When CaAu$_2$F$_{12}$ [P-4m2, tetragonal] is calculated with r2SCAN+rVV10, the atomic volume is 15.6 Å3/atom. When it is measured, the volume is 14.15 Å³/atom (diffraction).

When Eu3Rh8B6 [Fmmm] is calculated with PBE+U, the cell parameter a is 5.588 angstrom, the unit cell dimension b is 9.993 angstrom and the c is 17.13 angstrom. Experiment gives Eu3Rh8B6 (Fmmm) a = 5.537, b = 9.847, c = 17.099 Å (on the paper's own axes).

When P4/mmm TiAl(110) on Fdd2 Ba3P4(110) is calculated with r2SCAN+rVV10, the minimum atom–atom distance between film and substrate is 2.40 angstrom and the interface dipole is 1.45 eV.

When GdTi4Fe5 [P4/mmm] (double counting: fixed, bands: r2scan, kelvin: 600) is calculated with r2SCAN+DMFT at 600 K with a fixed double counting, the minimum of the magnetic-ion character at the VBM and at the CBM (DMFT, 0 if gapless or if the gap is set by a wide band) is 0.00 %.

We ran DFT-PBEsol on Hf$_2$RhPt$_3$ [P4mm, tetragonal] and found that its calculated band gap E$_g$ is 0.00 eV.

We ran DFT-HSE06 on CuAgSc2S3Te [Cm] (on the lattice of CuAgAl2S3Te) and found that its ⟨d$_{NN}$⟩ is 2.365 angstrom and its mean Sc-site bond distance (CN = 3) is 2.402 angstrom.

We ran DFT-r2SCAN on Fe$_3$VSe$_4$ [P-4, tetragonal] (at 600 K) and found that its 50% quantile of the κ$_L$-weighted phonon frequency distribution for a 100 nm grain size is 40 cm^-1 and its 90% quantile of the κ$_L$-weighted phonon frequency distribution for a 100 nm grain size is 104 cm^-1.

When NaYW2O8 [I-4] is calculated with DFT-HSE06, the mass per unit volume is 6.601 g/cm3, the ⟨d$_{NN}$⟩ is 1.888 angstrom, the cell parameter a is 5.213 angstrom, the c is 11.25 angstrom and the mean Y-site bond distance (CN = 8) is 2.386 angstrom.

When the $\mathrm{N_{O}}$ defect in BaZn$_3$Sn$_4$O$_{12}$ [Im-3, cubic] (in the growth that favours it most) is calculated with r2SCAN with HSE06 band edges, the defect formation energy of the +2 charge state for E$_F$ at the valence band edge is 0.68 eV, the defect formation energy of the 0 charge state for E$_F$ at the valence band edge is 2.84 eV and the defect formation energy of the -1 charge state for E$_F$ at the valence band edge is 4.98 eV.

We ran DFT-r2SCAN on Rb$_2$PbF$_6$ [P-3m1, trigonal] and found that its mean atoms-in-molecules (AIM) charge on Rb is 0.92 e, its mean atoms-in-molecules (AIM) charge on Pb is 2.47 e and its mean atoms-in-molecules (AIM) charge on F is -0.72 e.

We ran DFT-r2SCAN on ZnAl$_2$S$_4$ [I-4, tetragonal] and found that its average vibrational frequency of the zinc atoms is 145 cm^-1, its average vibrational frequency of the aluminum atoms is 334 cm^-1 and its average vibrational frequency of the sulfur atoms is 266 cm^-1.

When MgHfPt [Pnma] is calculated with DFT-r2SCAN, the λ at the reflectance dip is 520 nm and the R at the reflectance dip is 39 %.

When Ag2MgSiS4 [I-42m] is calculated with r2SCAN+rVV10, the net magnetic moment μ is 0.00 μB/atom.

When FeTh$_2$Se$_5$ [C2/c, monoclinic] is calculated with DFT-r2SCAN, the Pugh's ductility index (B/G) is 2.54, the longitudinal sound velocity v$_L$ is 3.86 km s⁻¹, the sound velocity v$_T$ (shear mode) is 1.96 km s⁻¹, the average acoustic velocity is 2.20 km s⁻¹, the Debye temp. is 225 K and the minimum lattice thermal conductivity κ$_{min}$ is 0.51 W/(m·K).

We ran r2SCAN+U on CoAl$_2$TeO$_8$ [Cmmm, orthorhombic] and found that its energy above the convex hull is 76 meV atom⁻¹, its mass per unit volume is 5.41 g/cm3 and its heat of formation with spin-orbit effects included is -2.032 eV atom⁻¹.

When La$_3$FeBi [Pm-3m, cubic] is calculated with r2SCAN+rVV10, the net magnetic moment μ is 0.00 μB/atom.

We ran GFN1-xTB (tight binding) on Ga5PAs4 [Imm2] and found that its lowest zone-centre optic mode frequency (negative when imaginary) is 54.74 cm^-1.

When Li$_2$BaSnS$_4$(001) [I-42m, tetragonal] is calculated with DFT-r2SCAN, the surface energy σ is 0.51 J m-2.

We ran DFT-HSE06 on the (10-10) surface of BaSrZn2O2Se2 [P3m1] (ending in half a plane of Zn2O2 over BaSe, from the bulk band edges) and found that its CBM depth below vacuum is 2.11 eV.

We ran DFT-r2SCAN on Ag2ZnGaS4 [I-4] and found that its ε$_2$^inter(0.5 eV) is 14, its ε$_2$^inter(0.75 eV) is 4.9, its ε$_2$^inter(1 eV) is 4.4, its ε$_2$^inter(1.25 eV) is 3.7, its ε$_2$^inter(1.5 eV) is 1.4 and its ε$_2$^inter(2 eV) is 0.81.

We ran r2SCAN+rVV10 on cubic LaRh$_2$(111)/cubic HfO$_2$(111) (remark: this method failed a lab check: work of separation) and found that its ideal work of separation (W$_{sep}$) is 1.51 J m-2.

When negative charge carriers (e⁻) in Sr$_2$BiSbO$_6$ [C2/m, monoclinic] is calculated with HSE06 + SOC, the Seebeck coefficient at 900 K and a carrier concentration of 1e+18 cm⁻³ is -638 μV K⁻¹, the Seebeck coefficient at 900 K and a carrier concentration of 1e+19 cm⁻³ is -442 μV K⁻¹, the Seebeck coefficient at 900 K and a carrier concentration of 1e+20 cm⁻³ is -257 μV K⁻¹ and the Seebeck coefficient at 900 K and a carrier concentration of 1e+21 cm⁻³ is -118 μV K⁻¹.

When ordered Cs$_{0.5}$K$_{1.5}$TlBr$_3$ [C2/m, monoclinic] is calculated with r2SCAN+rVV10, the 5p-projected electron count per Cs site in the occupied bands is 6.0, the DOS-weighted average of E − E$_{VBM}$ over occupied Cs 5p states is -6.82 eV, the 3p-projected electron count per K site in the occupied bands is 6.0, the DOS-weighted average of E − E$_{VBM}$ over occupied K 3p states is -12.10 eV, the 6s-projected electron count per Tl site in the occupied bands is 2.0 and the DOS-weighted average of E − E$_{VBM}$ over occupied Tl 6s states is -3.32 eV.

We ran DFT-r2SCAN on Zn$_3$AlO$_4$ [I-42m, tetragonal] and found that its phonon-limited resistivity at room temperature along the most conductive direction (r2SCAN, with any spin-orbit correction) is 32.22 μΩ·cm.